Experimental results

[experimental] CrRhO3 (ilmenite, R-3, hexagonal axes, 30 atoms per cell): volume of the conventional unit cell = 300 Å³
[experimental] NaNbO3 (R3c, hexagonal axes, Z = 6, 84 K, diffraction): volume of the conventional unit cell = 357.8 Å³
[experimental] C8H5FeNO2S (P21/m, 36 atoms per cell, 100 K, diffraction): volume of the conventional unit cell = 441.9 Å³
[experimental] Hg2Cl2 (I4/mmm, 8 atoms per cell, 303 K, X-ray powder diffraction): volume of the conventional unit cell = 220.4 Å³
[experimental] H5C5SN (P21/c, 48 atoms per cell, 173 K, diffraction): volume of the conventional unit cell = 519.3 Å³
[experimental] Ba2MgOsO6 (double perovskite, Fm-3m, Z = 4): volume of the conventional unit cell = 526.7 Å³
[experimental] NpAgSeO5 (P-1, 32 atoms per cell, 193 K, diffraction): volume of the conventional unit cell = 469.5 Å³
[experimental] ZnPH4NO4 (P63, Z = 8, 10 K, diffraction): volume of the conventional unit cell = 863.2 Å³
[experimental] Sm4Ge3S12 (rhombohedral R3c, R3c, Z = 6, hexagonal axes): volume of the conventional unit cell = 2535 Å³
[experimental] MnS (rock salt, Fm-3m, Z = 4): volume of the conventional unit cell = 142.5 Å³
[experimental] Mn3Al10 (P63/mmc, Z = 2): volume of the conventional unit cell = 389.2 Å³
[experimental] ScP (NaCl type, Fm-3m, Z = 4): volume of the conventional unit cell = 149.9 Å³
[experimental] KNa2AuO2 (Pnnm, 12 atoms per cell, diffraction): volume of the conventional unit cell = 224.5 Å³
[experimental] ZnBr2 (CdCl2 type, R-3m, hexagonal axes, Z = 3): volume of the conventional unit cell = 249.3 Å³
[experimental] ScPdSi (orthorhombic TiNiSi type, Pnma, Z = 4, 300 K, powder X-ray diffraction): volume of the conventional unit cell = 197.9 Å³
[experimental] Li2BaSiSe4 (tetragonal, I-42m, Z = 2): volume of the conventional unit cell = 395.3 Å³
[experimental] OsB2 (orthorhombic OsB2 type, Pmmn, 6 atoms per cell, single crystal, 100 K, Pmmn setting, single-crystal XRD): volume of the conventional unit cell = 54.71 Å³
[experimental] CuC2O2N4H (P212121, 40 atoms per cell, 296 K, diffraction): volume of the conventional unit cell = 483.2 Å³
[experimental] Cu9Fe9S16 (mooihoekite, P-42m, 34 atoms per cell): volume of the conventional unit cell = 601.1 Å³
[experimental] La3InS6 (P21212, Z = 4, diffraction): volume of the conventional unit cell = 962.1 Å³
[experimental] AgSbH6C4N2F6 (P21/c, 40 atoms per cell, 100 K, diffraction): volume of the conventional unit cell = 516.1 Å³
[experimental] K3MoF6 ((NH4)3FeF6 type, Fm-3m, 40 atoms per cell, single crystal, X-ray diffraction): volume of the conventional unit cell = 677.8 Å³
[experimental] Cd7P10 (Fdd2, 136 atoms per cell, diffraction): volume of the conventional unit cell = 2922 Å³
[experimental] C6H6Cl2FeO7 (C2/c, Z = 4, 293 K, diffraction): volume of the conventional unit cell = 978.9 Å³